Calculated properties

crystal	space group	system	functional	remark	result	measured
full-Heusler MnCo2Si	-	biaxial ε∥ = +1.5%, (110) plane	r²SCAN	-	lowest optical-branch frequency at the BZ center (negative for an imaginary mode) 259.0 cm-1	-
BiGaS3	Ama2, No. 40	CB electrons	r2SCAN+SOC	-	highest power factor normalised by the relaxation time at 300 K 5.0 ×10¹⁰ W/(m K² s); highest power factor normalised by the relaxation time at 600 K 12 ×10¹⁰ W/(m K² s); highest power factor normalised by the relaxation time at 900 K 18 ×10¹⁰ W/(m K² s)	-
tantalum arsenide	I41md, No. 109	-	sX-LDA	-	computed band gap 0.0 eV	-
SrCaTi2N4	P4mm	-	r²SCAN	-	Fröhlich coupling constant α for holes 1.27; polaronic binding energy of a hole 80 meV; hole polaron effective mass 0.76 m0; average longitudinal optical (LO) phonon energy 62 meV	-
NbW2Cr	F-43m, No. 216	-	r²SCAN	-	reflectivity (450 nm) 59 %; reflectivity (550 nm) 56 %; reflectivity (633 nm) 55 %; reflectivity (650 nm) 55 %	-
CeYSeS	R3m	-	r²SCAN	-	mean atoms-in-molecules (AIM) charge on Ce 1.45 e; mean atoms-in-molecules (AIM) charge on Y 1.76 e; mean atoms-in-molecules (AIM) charge on Se -1.50 e; mean atoms-in-molecules (AIM) charge on S -1.71 e	-
Sr2PtSi2	C2/m, No. 12	-	r²SCAN	-	maximum ρλ over the transport axes 62.4 ×10⁻¹⁶ Ω m²	-
Ba3In2P4	C2/c, No. 15	H in an interstitial position	HSE	-	E(−/+) - E_VBM 0.80 eV; E_CBM - E(−/+) 1.02 eV	-
MgZrN2	R-3m	interstitial Zr, in the growth that favours it most	r2SCAN with HSE06 band edges	further charges may be stable	defect formation energy at mid-gap 2.21 eV	-
Ag3Al5	Cm, No. 8	biaxial ε∥ = -1%, (001) plane	r²SCAN	-	a-axis lattice constant 17.73 Å; b-axis length 2.893 Å; c lattice constant 5.069 Å; density 5.885 g/cm^3; ⟨dNN⟩ 2.729 Å; shortest Ag–neighbor distance in the first coordination shell 2.711 Å	-
BiAs2S4	P1	-	r2SCAN+rVV10	-	net spin moment 0.0 μB/atom	-
Cs2SrEuBi2	P-4m2, No. 115	-	HSE	-	computed direct band gap 1.35 eV	-
Sc3TiC2S2	P3m1, No. 156	-	r²SCAN	-	Drude plasma energy ħΩ_p 2.79 eV; root mean square (RMS) electron velocity on the Fermi surface 3.74 ×10⁵ m/s; resistivity–mean free path product (ρλ) 24.4 ×10⁻¹⁶ Ω m²; minimum plasma energy ħω_p 0.77 eV; plasma frequency along the direction where it is highest 3.37 eV; best-axis ρλ 16.9 ×10⁻¹⁶ Ω m²	-
Sr2PdAg	-	(110) thin film, around 13 Å in thickness	DFT-LDA	doubtful	density of states N(E) averaged over approximately EF ± 0.2 eV 0.514 states/eV per atom	-
calcium metaplumbate	Pnma, No. 62	(100) facet, 5.9 Å slab	MS-B86bl	-	surface electron affinity (EA) 4.2 eV	-
CrB-type nickel monoboride	-	-4.5% strain applied along the [010] axis	AM05	-	atomic volume 8 A^3/atom	unstrained NiB (Cmcm): volume 8.02 Å³/atom (diffraction)
La5Ti2O12	C2/m, No. 12	(11-2) facet, TiO4 termination above O and 5 La	r²SCAN	-	electron work function 5.3 eV	-
Fr4RbP4	Cm, No. 8	-	r2SCAN+rVV10	-	hole mass 2° off the c-axis 0.65 m0; b-axis hole mass mh,b 2.9 m0; valence-band hole effective mass at an angle of 2° to the reciprocal axis a* 42 m0	-
TlMnInCl4	P21/m, No. 11	-	r2SCAN+U+rVV10	-	maximum sphere-projected spin moment 4.28 μB	-
CaRuIrP2	I-4m2, No. 119	-	r²SCAN	-	hyperbolic bandwidth 0.00 eV; mean imaginary part of the interband dielectric function from 800 to 2500 nm 21	-
melt-quenched amorphous SiAlTiOxNy (Si:Al:Ti = 80:14:6, O:N = 70:30)	-	-	HSE	a learned potential made the glass	computed bandgap with tail states 3.405 eV	-
LiNbO3-type FeScO3	R3c, No. 161	for T = 300 K	r2SCAN+U	-	frequency at 50% cumulative lattice thermal conductivity for 100 nm grains 122 cm-1; frequency at 90% cumulative lattice thermal conductivity for 100 nm grains 272 cm-1	-
Sc2AlSi2	P4/mbm, No. 127	-	r²SCAN	-	Sc 3d contribution to N(EF) in states per eV per Sc atom 0.47; Al 3p contribution to N(EF) in states per eV per Al atom 0.088; Si 3p contribution to N(EF) in states per eV per Si atom 0.15	-
lithium vanadyl silicate	P4/nmm, No. 129	-	r2SCAN+U	-	elastic constant C11 259 GPa; elastic constant C12 69.8 GPa; elastic constant C13 74.1 GPa; elastic constant C33 129 GPa; elastic constant C44 67.7 GPa; elastic constant C66 72.8 GPa	-
YCu5Ga2	Immm, No. 71	-	r²SCAN	-	first-neighbor distance r(Cu–Ga) 2.41 Å; first-neighbor distance r(Y–Ga) 3.01 Å	-
indium gallium zinc oxide	R3m, No. 160	Ag in an interstitial position	r2SCAN with HSE06 band edges	-	unpaired-spin count for q = +3 2; unpaired-spin count for q = +2 1; unpaired-spin count for q = +1 0.00	-
ZnIn5S8	F-43m, No. 216	-	r²SCAN	-	principal EFG component Vzz at the Zn site 0.00 ×10²¹ V/m²	-
Sc2TeS2	Immm	-	r2SCAN+rVV10	-	phonon contribution to the Helmholtz free energy (T = 50 K) 36 meV atom⁻¹; phonon contribution to the Helmholtz free energy (T = 100 K) 32 meV atom⁻¹; phonon contribution to the Helmholtz free energy (T = 200 K) 15 meV atom⁻¹; phonon contribution to the Helmholtz free energy (T = 298 K) -13 meV atom⁻¹; phonon contribution to the Helmholtz free energy (T = 600 K) -140 meV atom⁻¹; phonon contribution to the Helmholtz free energy (T = 1000 K) -368 meV atom⁻¹	-
HfVCo	Amm2, No. 38	-	r²SCAN	-	logarithmic derivative of the magnetic moment with respect to volume 4.87; bulk modulus 160 GPa	-
CoNi2In3	P4/mmm, No. 123	-	r2SCAN+SOC	-	density of states N(E) averaged over approximately EF ± 0.2 eV 0.454 states/eV per atom; maximum site-projected spin moment 1.304 μB; max. abs. orbital moment on a single atom 0.052 μB	-
TbZnPO	R-3m, No. 166	-	r²SCAN	-	hole effective mass in the ab plane 0.33 m0; hole eff. mass (c direction) 4.2 m0	-
CaSc3Se4	P4/mmm	-	r²SCAN	-	mean atoms-in-molecules (AIM) charge on Ca 1.42 e; mean atoms-in-molecules (AIM) charge on Sc 1.59 e; mean atoms-in-molecules (AIM) charge on Se -1.55 e	-